DFT results

Formula, Symmetry, Case, Method, Remark, Result, lab value
chernovite-(Y) (YAsO4), -, -, r²SCAN, -, average volume per atom 13.1 A^3/atom, volume = 12.40 Å³/atom (diffraction)
MoMnSe4, "P-6m2, #187", -, r²SCAN+rVV10, -, phonon free energy Fph(50 K) 35 meV per atom; phonon free energy Fph(100 K) 31 meV per atom; phonon free energy Fph(200 K) 14 meV per atom; phonon free energy Fph(298 K) -13 meV per atom; phonon free energy Fph(600 K) -139 meV per atom; phonon free energy Fph(1000 K) -365 meV per atom, -
C2H10N2O6P2Zn2, "P21/c, #14", "fluorine atom occupying an oxygen lattice site, site 4e at 0.43 0.73 0.2, in equilibrium with the phases into which the crystal would decompose", r²SCAN+rVV10 with HSE06 band edges, -, defect formation energy of the +1 charge state for EF at the valence band edge -1.74 eV; defect formation energy of the 0 charge state for EF at the valence band edge 2.52 eV; defect formation energy of the -1 charge state for EF at the valence band edge 6.37 eV, -
Cr2O3(0001)/Fe2O3(0001) interface, -, -, r²SCAN+rVV10, -, ideal work of separation 3.46 J/m2; minimum interfacial distance 2.04 angstrom; interface dipole 0.76 eV, -
SnSrTeO6, "P312, #149", antisite tin on the strontium sublattice, r²SCAN with HSE06 band edges, further charges may be stable, (+2/0) thermodynamic transition level above the valence band edge 2.17 eV; (+2/0) thermodynamic transition level below the conduction band edge 2.42 eV, -
W(110) on a Mo2N(100) substrate, -, -, r²SCAN+rVV10, -, ideal work of separation 4.57 J/m2; Wad (capped at 2γ_metal) 4.57 J/m2; wetting angle 80 degrees; interlayer distance at the interface 2.27 angstrom, -
In2CoSc3, "P4/mmm, #123", -, PBEsol+SOC, -, "near-Fermi-level density of states (DOS, window half-width ≈ 0.2 eV) 0.526 states/eV per atom; max. atomic spin moment ms 0.812 μ_B; magnitude of the largest atomic orbital magnetic moment 0.038 μ_B", -
Ag6YLa2, "P6/mmm, #191", -, r²SCAN, -, real part ε1 of the complex permittivity for 633 nm light -10; imaginary dielectric function ε2(633 nm) 8.9, -
MoSnHfO6, "P42nm, #102", -, r²SCAN shifted to the HSE06 gap, -, no(589 nm) 1.87; index of refraction along c at a wavelength of 589 nm 1.13, -
BiCoTe, "Pmn21, #31", -, WC, doubtful: it includes the strain energy of another functional's geometry, formation energy per atom -0.17 eV per atom, -
ErHo2K3Se6, "C2/m, #12", -, r²SCAN+rVV10, 4f levels left out, hull distance 0.0 meV per atom; calculated density 5.37 g/cm^3, -
Ga3Zn4CuY2, "P-4m2, #115", -2% biaxial strain in the (100) plane, HSE, -, theoretical band gap 0.00 eV, -
BaPbF6, R-3m, on the lattice of BaMoF6, MACE-MPA-0 (machine-learned potential), -, minimum optical phonon frequency ω_min at the Γ point (imaginary modes negative) -36.58 cm⁻¹, -
Rh2HfIn, I4/mmm, -, r²SCAN, -, ⟨V_Bader⟩(Rh) 19.0 Å³; ⟨V_Bader⟩(Hf) 12.8 Å³; ⟨V_Bader⟩(In) 15.7 Å³, -
YMg2, "P6/mmm, #191", -, GGA-PBEsol, -, theoretical band gap 0.00 eV, -
hcp Mg, "P63/mmc, #194", -, revTPSS, -, a 3.171 angstrom; lattice constant c 5.201 angstrom, "a = 3.209, c = 5.211 Å (hcp)"
Ag2CeK2S4, "C2/m, #12", -3% uniaxial strain along [001], PET-OMat-S+D3(BJ) (machine-learned potential), -, energy relative to the unstrained structure 3.493 meV per atom; axial stress under uniaxial loading (tensile positive) -1.619 GPa, -
C11H11N3O, "P21, #4", -, r²SCAN+rVV10, -, hull distance 193 meV per atom; cohesive energy 5.01 eV per atom; calculated density 1.41 g/cm^3, -
TiNbSi, "I4/mmm, #139", on the lattice of HfTiSi, r²SCAN, -, mean nearest-neighbour distance 2.694 angstrom; Nb-site bond length averaged over the 5 nearest neighbours 2.728 angstrom, -
Rh2SrF11, "I4/mcm, #140", -, r²SCAN, -, effective density of states for holes at room temperature 8.2e+20 cm⁻³; valence-band separation Ev1 − Ev2 within the VBM spin channel 0.02 eV; energy distance to the opposite-spin VBM 0.40 eV, -
Na2SeS, "P63mc, #186", -, PET-OMat-S (machine-learned potential), -, average volume per atom 24.3 A^3/atom, -
Ga5Ca3, "P21/m, #11", "neutral interstitial hydrogen, 32-atom cell", GGA-PBEsol, -, "near-Fermi-level density of states (DOS, window half-width ≈ 0.4 eV) 0.337 states/eV per atom", -
Co2LuGe2(103) surface, "I4/mmm, #139", terminated by Co over Ge, r²SCAN, -, atom-projected moment m of the Co atoms closest to the surface 1.70 μ_B, -
Mn2CaO4, "I41/a, #88", -, HSE, -, theoretical Eg^dir 3.62 eV, -